[r2SCAN] F7 K2 Rb1 Zn2 (No. 139): isochoric heat capacity (50 K) = 68 J/(mol K), isochoric heat capacity (100 K) = 164 J/(mol K), isochoric heat capacity (200 K) = 246 J/(mol K), isochoric heat capacity (298 K) = 272 J/(mol K), isochoric heat capacity (600 K) = 292 J/(mol K), isochoric heat capacity (1000 K) = 296 J/(mol K)
[PBEsol+DMFT] Hf1 Rh1 Sn1 (No. 62): electronic heat capacity coefficient γ = 4.989 mJ/(mol K²)
[r2SCAN+rVV10] Be1 Cu2 Sn1 Te4 (No. 82): vibrational entropy (50 K) = 48.8 J/(mol K), vibrational entropy (100 K) = 124.0 J/(mol K), vibrational entropy (200 K) = 232.8 J/(mol K), vibrational entropy (298 K) = 304.8 J/(mol K), vibrational entropy (600 K) = 439.2 J/(mol K), vibrational entropy (1000 K) = 540.0 J/(mol K)
[PBEsol+DMFT] Lu1 Mg1 Ni2 P2 (No. 164): electronic heat capacity coefficient γ = 4.380 mJ/(mol K²)
[r2SCAN+rVV10] Pd2ZrSe3 (P21/m): energy above hull = 149 meV/atom, cohesive energy = 4.61 eV/atom, states at Fermi level = 0.63 per eV per atom, unenhanced Sommerfeld coefficient = 8.94 mJ/(mol K²), density = 6.86 g/cm³
[r2SCAN] Ca1 La1 P2 Pt2 (No. 164): energy above hull = 7 meV/atom, cohesive energy = 5.44 eV/atom, states at Fermi level = 0.19 per eV per atom, unenhanced Sommerfeld coefficient = 2.64 mJ/(mol K²), density = 8.51 g/cm³, formation energy with spin-orbit coupling = -1.402 eV/atom
[r2SCAN] Al1 Cu1 Ni2 (No. 123): energy above hull = 0.0 meV/atom, cohesive energy = 4.59 eV/atom, states at Fermi level = 0.23 per eV per atom, unenhanced Sommerfeld coefficient = 2.20 mJ/(mol K²), density = 7.71 g/cm³
[r2SCAN] Cd1 Mg1 O7 V2 (No. 5): mean Grüneisen parameter at 300 K = 0.652, heat capacity at constant pressure at 300 K = 203.5 J/(mol K), entropy at 298.15 K = 231.1 J/(mol K)
[r2SCAN+rVV10, harmonic] Cs1 Ga1 Te2 (No. 140): ratio of the lowest phonon gap's upper edge to its lower (1 if there is no gap) by r2SCAN = 1.15, zero-point energy by r2SCAN = 19.1 meV per atom, vibrational entropy at 298 K by r2SCAN = 188.0 J/(mol K)
[PBEsol+DMFT] zinc-blende CoN, pressurized to 9 GPa: electronic heat capacity coefficient γ = 4.766 mJ/(mol K²)
[r2SCAN] Fe5 Ni1 Ti6 (No. 65): energy above hull = 14 meV/atom, cohesive energy = 4.92 eV/atom, states at Fermi level = 0.49 per eV per atom, unenhanced Sommerfeld coefficient = 13.9 mJ/(mol K²), density = 6.56 g/cm³
[PBEsol+DMFT] C1 N2 Ti2 V1 (No. 139), (110) slab, slab thickness = 8.3 Å: electronic heat capacity coefficient γ = 9.504 mJ/(mol K²)
[r2SCAN] B1 Co2 Si1 Zr1 (No. 107): energy above hull = 47 meV/atom, cohesive energy = 5.85 eV/atom, states at Fermi level = 0.49 per eV per atom, unenhanced Sommerfeld coefficient = 5.80 mJ/(mol K²), density = 7.04 g/cm³
[r2SCAN] Ir1 Ti2 V1 (No. 123): energy above hull = 80 meV/atom, cohesive energy = 5.88 eV/atom, states at Fermi level = 0.68 per eV per atom, unenhanced Sommerfeld coefficient = 6.36 mJ/(mol K²), density = 9.36 g/cm³, formation energy with spin-orbit coupling = -0.584 eV/atom
[PBEsol+DMFT] CoPt2Zn (P4mm): electronic heat capacity coefficient γ = 56.28 mJ/(mol K²)
[r2SCAN+rVV10] Sb2 Se6 Sn3 (No. 147): energy above hull = 96 meV/atom, cohesive energy = 3.22 eV/atom, states at Fermi level = 0.02 per eV per atom, unenhanced Sommerfeld coefficient = 0.7 mJ/(mol K²), density = 5.56 g/cm³, formation energy with spin-orbit coupling = -0.287 eV/atom
[r2SCAN+U] Ca1 Cr1 La1 O6 Ti1 (No. 7): isochoric heat capacity (50 K) = 24 J/(mol K), isochoric heat capacity (100 K) = 75 J/(mol K), isochoric heat capacity (200 K) = 154 J/(mol K), isochoric heat capacity (298 K) = 194 J/(mol K), isochoric heat capacity (600 K) = 233 J/(mol K), isochoric heat capacity (1000 K) = 243 J/(mol K)
[r2SCAN+U] Ac1 Co1 O6 Ru1 (No. 149): energy above hull = 10 meV/atom, states at Fermi level = 0.41 per eV per atom, unenhanced Sommerfeld coefficient = 8.73 mJ/(mol K²), density = 6.81 g/cm³, formation energy with spin-orbit coupling = -1.901 eV/atom
[r2SCAN+rVV10] Cd2 Mg2 Se1 Te3 (No. 5): isochoric heat capacity (50 K) = 86.4 J/(mol K), isochoric heat capacity (100 K) = 142.4 J/(mol K), isochoric heat capacity (200 K) = 180.0 J/(mol K), isochoric heat capacity (298 K) = 190.4 J/(mol K), isochoric heat capacity (600 K) = 196.8 J/(mol K), isochoric heat capacity (1000 K) = 198.4 J/(mol K)
[r2SCAN] B6 Sc1 Ti2 (No. 191): energy above hull = 13 meV/atom, cohesive energy = 6.65 eV/atom, states at Fermi level = 0.20 per eV per atom, unenhanced Sommerfeld coefficient = 4.14 mJ/(mol K²), density = 4.22 g/cm³
[r2SCAN] Al9 Ba1 Sr4 (No. 166): energy above hull = 0.0 meV/atom, cohesive energy = 3.27 eV/atom, states at Fermi level = 0.42 per eV per atom, unenhanced Sommerfeld coefficient = 13.7 mJ/(mol K²), density = 3.37 g/cm³
[r2SCAN] Ti6Sn5 (Immm): energy above hull = 26 meV/atom, cohesive energy = 4.41 eV/atom, states at Fermi level = 0.67 per eV per atom, unenhanced Sommerfeld coefficient = 17.5 mJ/(mol K²), density = 6.80 g/cm³, formation energy with spin-orbit coupling = -0.371 eV/atom [experiment: Ti6Sn5 (P63/mmc): Sommerfeld coefficient 40 mJ/(mol K²) (at a low temperature, from the heat capacity)]
[r2SCAN] Nb1 Zr3 (No. 63): energy above hull = 85 meV/atom, cohesive energy = 5.79 eV/atom, states at Fermi level = 1.09 per eV per atom, unenhanced Sommerfeld coefficient = 10.24 mJ/(mol K²), density = 6.92 g/cm³ [experiment: Nb0.25Zr0.75 (alloy, Im-3m): Sommerfeld coefficient 6.7 mJ/(mol K²) (polycrystal, arc-melted, annealed at 1000 C)]
[PBEsol+DMFT] C15 TiCr2: electronic heat capacity coefficient γ = 4.590 mJ/(mol K²)
[r2SCAN] Ca2 Ga1 O5 Rh1 (No. 36): vibrational entropy (50 K) = 7.2 J/(mol K), vibrational entropy (100 K) = 35.1 J/(mol K), vibrational entropy (200 K) = 105.3 J/(mol K), vibrational entropy (298 K) = 168.3 J/(mol K), vibrational entropy (600 K) = 304.2 J/(mol K), vibrational entropy (1000 K) = 414.0 J/(mol K)
[r2SCAN, quasi-harmonic to first order, at constant pressure, with the electrons' part, if any] Ge1 P1 Y2 (No. 63): heat capacity at constant pressure at 300 K by r2SCAN = 95.6 J/(mol K)
[r2SCAN, harmonic] Li2PdSi (F-43m): ratio of the lowest phonon gap's upper edge to its lower (1 if there is no gap) by r2SCAN = 1.45, zero-point energy by r2SCAN = 51.2 meV per atom, vibrational entropy at 298 K by r2SCAN = 95.6 J/(mol K)
[PBEsol+DMFT] Co1 Hf1 Ni1 Si3 (No. 160), +1.5% biaxial strain parallel to (0001): electronic heat capacity coefficient γ = 5.196 mJ/(mol K²)
[PBEsol+DMFT] Ni4 Pt1 Zr1 (No. 216), pressurized to 5 GPa: electronic heat capacity coefficient γ = 22.032 mJ/(mol K²)
[r2SCAN] Ca3 Cu2 Mg4 (No. 12): energy above hull = 117 meV/atom, cohesive energy = 2.33 eV/atom, states at Fermi level = 0.61 per eV per atom, unenhanced Sommerfeld coefficient = 12.96 mJ/(mol K²), density = 2.47 g/cm³
[PBEsol+DMFT] Pt3 Ru5 (No. 12), using the Fe5Pt3 cell parameters: electronic heat capacity coefficient γ = 20.152 mJ/(mol K²)
[r2SCAN] Y2CoRu3Si4 (P-4m2): energy above hull = 14 meV/atom, cohesive energy = 5.96 eV/atom, states at Fermi level = 0.44 per eV per atom, unenhanced Sommerfeld coefficient = 10.3 mJ/(mol K²), density = 6.74 g/cm³